DFT results

[r2SCAN+rVV10] Rb3Ca2US6 (space group C2/m): magnitude of m_s(U) with SOC = 1.10 μ_B, net spin moment μ_S from a spin-orbit calculation = 0.93 μB per formula unit
[r²SCAN] Cs2Ni2US4 (space group C2/m): heat of formation = -1.26 eV atom⁻¹
[a dielectric-dependent hybrid + spin-orbit coupling] PbZrO3/BaZr0.25Hf0.75O3 heterostructure, coherently strained to (001)-oriented PbSnO3: ΔE_v (PbZrO3 relative to BaZr0.25Hf0.75O3) = 1.202 eV, computed band gap of PbZrO3 = 3.475 eV, computed band gap of BaZr0.25Hf0.75O3 = 5.601 eV
[r²SCAN] Li3NdEr2Se6 (space group #12): conduction-band density-of-states effective mass = 1.2 m_e, conduction band effective density of states N_c at room temperature = 3.2e+19 per cm³, energy separation to the next conduction band = 0.43 eV, hole effective mass m_h* = 0.77 m_e, hole DOS mass m_dh = 2.1 m_e, valence-band effective DOS at room temperature = 7.4e+19 per cm³
[HSE06 + spin-orbit coupling] Mg2HgZnSe4 (space group I-42m), holes: max. power factor/τ (T = 300 K) = 8.1 ×10¹⁰ W/(m K² s), max. power factor/τ (T = 600 K) = 27 ×10¹⁰ W/(m K² s), max. power factor/τ (T = 900 K) = 48 ×10¹⁰ W/(m K² s)
[r2SCAN+rVV10] Ba4Sr5Au2 (space group #10): V/N = 53.1 Å^3/atom
[r2SCAN+rVV10] Pt3Sn(111)/β-gallia-type Ga2O3(100) interface: interfacial distance = 2.46 Å
[r²SCAN] Ca2ZnSn (space group #11): elastic constant C46 = -0.6 GPa
[r²SCAN] eta2-CuAl: unscreened Drude plasma energy = 6.81 eV, minimum unscreened plasma energy over polarizations = 5.88 eV, lowest volume plasmon energy E_p = 16.55 eV, α_s (opaque sample) = 35 %, visible light transmission (VLT) through a 10 nm film = 19 %, bandwidth of hyperbolic dispersion = 0.00 eV
[r²SCAN] CrPdAl2 (space group #123): reflectance at 450 nm = 46 %, reflectance at 550 nm = 45 %, reflectance at 633 nm = 45 %, reflectance at 650 nm = 45 %
[r²SCAN] Pd3AuSn2 (space group P-3m1): reflectance at 450 nm = 46 %, reflectance at 550 nm = 55 %, reflectance at 633 nm = 60 %, reflectance at 650 nm = 63 %
[r²SCAN] K3B3O4(OH)4·2H2O (space group #36) (remark: signs depend on the cell's orientation): r33^el = -0.50 pm/V, r42^el = 0.30 pm/V, r23^el = 0.29 pm/V, r13^el = 0.04 pm/V, r51^el = 0.04 pm/V
[r²SCAN] CaRh4Ga8 (space group #139): elastic constant C11 = 234 GPa, elastic constant C12 = 89.9 GPa, elastic constant C13 = 77.3 GPa, elastic constant C33 = 254 GPa, elastic constant C44 = 62.6 GPa, elastic constant C66 = 49.9 GPa
[r2SCAN+rVV10] ordered Cd0.5Hg0.5Te(11-20) slab (space group #156), 6.9 Å film: conduction band minimum below the vacuum level = 3.84 eV
[r²SCAN] CuGaSiSe4 (space group #82): n_o = 2.722, n (E ∥ c) = 2.750
[r²SCAN] WMn4Ir (space group #216) (remark: metallic, and in good metals electrons carry most of the heat): Pugh's ductility index (B/G) = 1.65, longitudinal elastic wave velocity (v_l) = 5.17 km/s, transverse speed of sound = 2.99 km/s, mean sound speed = 3.32 km/s, Debye temperature θ_D = 424 K, κ_ph,min = 1.1 W m-1 K-1
[r2SCAN + spin-orbit coupling] SnS2 (space group #166): thermopower of the undoped material at 900 K assuming DOS-proportional scattering = -917 μV K⁻¹
[r²SCAN] Cs2AuAs (space group #63), at 2 GPa: distance from As to its farthest first-shell neighbor = 2.493 Å, change in cell volume = -8.839 %
[r²SCAN] LaHfNi2Al4 (space group #38): bandwidth of hyperbolic dispersion = 0.00 eV, interband ε_2 averaged over 800–2500 nm = 33
[r2SCAN+rVV10] C12H14CoF2N2O8 (space group C2/m): net magnetization = 0.098 T
[r2SCAN+U] Na2VO(SO4)2 (space group #19): m*_h,a = 3.9 m_e
[r²SCAN] Ti3Ta2Rh (space group Cmmm): Ti 3d contribution to N(E_F) in states per eV per Ti atom = 1.06, Ta 5d contribution to N(E_F) in states per eV per Ta atom = 1.01, Rh 4d contribution to N(E_F) in states per eV per Rh atom = 0.25
[GGA-PBEsol] AlPbP (space group #160): density of states within about 0.2 eV of the Fermi energy = 0.407 states/eV per atom
[r2SCAN with HSE06 band edges] ordered CuIn0.5Al0.5S2 (space group #121), Cu vacancy defect (VCu), in the growth that favours it most: defect formation energy E^f for a mid-gap Fermi level = 0.05 eV
[r2SCAN+U] SrCu3O4 (space group #223): largest local moment = 0.58 μ_B, net magnetization = 0.00 T, energy by which FM order is favored over the best competing order = -69.2 meV per magnetic atom
[vdW-DF-cx] Tl3AsSe3 (space group #160): heat of formation = -0.28 eV atom⁻¹
[r2SCAN+rVV10] glassy Ge-Te-Sb (32 at.% Te and 19 at.% Sb, balance Ge) (remark: a learned potential made the glass; its conductivities tend to be high): Cahill–Pohl κ_min at room temperature = 0.35 W m-1 K-1, Cahill minimum lattice thermal conductivity κ_min at high temperature = 0.36 W m-1 K-1, longitudinal sound velocity = 2.93 km/s, transverse acoustic velocity = 1.64 km/s
[r2SCAN with HSE06 band edges] zircon-type HfSiO4, Al at an interstitial site (Al(i)), in the growth that favours it most: ΔE_f(q = +3) with the Fermi energy at the VBM = -8.23 eV, ΔE_f(q = +2) with the Fermi energy at the VBM = -2.63 eV, ΔE_f(q = 0) with the Fermi energy at the VBM = 7.66 eV
[DD-RSH-CAM] LiMg2InSe4 (space group Pmn21), Mn on Mg's site: transition level ε(1+/0) measured from the VBM = 0.03 eV, donor ionization energy (1+/0) = 3.88 eV
[r2SCAN+rVV10] CuHP2O6 (space group #15): conduction-band effective mass = 0.82 m_e
[r²SCAN] SrTa4O11 (space group #182), at 300 K: median free path of the heat carriers = 16 nm, median phonon group velocity (heat-carrying modes) = 2.9 km/s, median τ_ph (heat carriers) = 4.1 ps
[DFT-LDA] 3R-MoS2: hole effective mass (harmonic mean over directions) = 0.660 m_e; vs experimental value: MoS2 (2H, P63/mmc): hole mass 0.8 m_e (in the basal plane, 20 K, ARPES)